First-principles data

Q: What does r2SCAN+U give for YNiCoO$_4$ (P2$_1$/m, No. 11)?
A: The theoretical E$_g$^dir is 2.57 eV.

Q: What does HSE give for SrYAl$_3$O$_7$ (Cmm2, No. 35)?
A: The theoretical E$_g$^dir is 6.18 eV and the theoretical band gap with SOC is 5.96 eV.

Q: What does HSE give for SnGeSe$_4$ (P-42c, No. 112)?
A: The theoretical E$_g$^dir is 1.31 eV, the theoretical band gap with SOC is 1.25 eV and the theoretical lowest direct energy gap with spin–orbit effects is 1.25 eV.

Task: estimate the HSE result for K$_2$SnS$_6$O$_{21}$ (P-3, No. 147).
Answer: theoretical E$_g$^dir 5.76 eV, theoretical band gap with SOC 5.77 eV and theoretical lowest direct energy gap with spin–orbit effects 5.77 eV

Task: estimate the HSE result for CsAgTiF$_6$ (P312, No. 149).
Answer: theoretical E$_g$^dir 4.69 eV, theoretical band gap with SOC 4.57 eV and theoretical lowest direct energy gap with spin–orbit effects 4.57 eV

Q: What does HSE give for La2CuTiS5 (Cmc21)?
A: The theoretical E$_g$^dir is 1.51 eV.

When GaAs (F-43m) is measured, the band gap is 1.43 eV (zincblende), the band gap is 1.42 eV (zincblende, 300 K, spectroscopic ellipsometry) and the density is 5.3 g/cm³ (zincblende, 300 K).
Task: estimate the HSE result for GaAs.
Answer: theoretical E$_g$^dir 1.28 eV, theoretical band gap with SOC 1.17 eV, mass density 5.24 g/cm3 and decomposition energy ΔE$_d$ (compound minus competing phases) -451 meV atom⁻¹

Task: estimate the HSE result for thortveitite-type Ca$_2$As$_2$O$_7$.
Answer: theoretical E$_g$^dir 5.75 eV

Task: estimate the HSE result for Ca8Sb4H2O (I4/mmm).
Answer: theoretical E$_g$^dir 1.52 eV, theoretical band gap with SOC 1.28 eV and theoretical lowest direct energy gap with spin–orbit effects 1.39 eV

Q: What does HSE give for Cs$_2$LaYSe$_4$ (P2/m, No. 10)?
A: The theoretical E$_g$^dir is 2.73 eV, the theoretical band gap with SOC is 2.59 eV and the theoretical lowest direct energy gap with spin–orbit effects is 2.59 eV.

Q: What does HSE give for KGeAs (P6$_3$mc, No. 186)?
A: The theoretical E$_g$^dir is 0.94 eV.

Q: What does HSE give for BaGe$_7$N$_{10}$ (Pc, No. 7)?
A: The theoretical E$_g$^dir is 3.92 eV.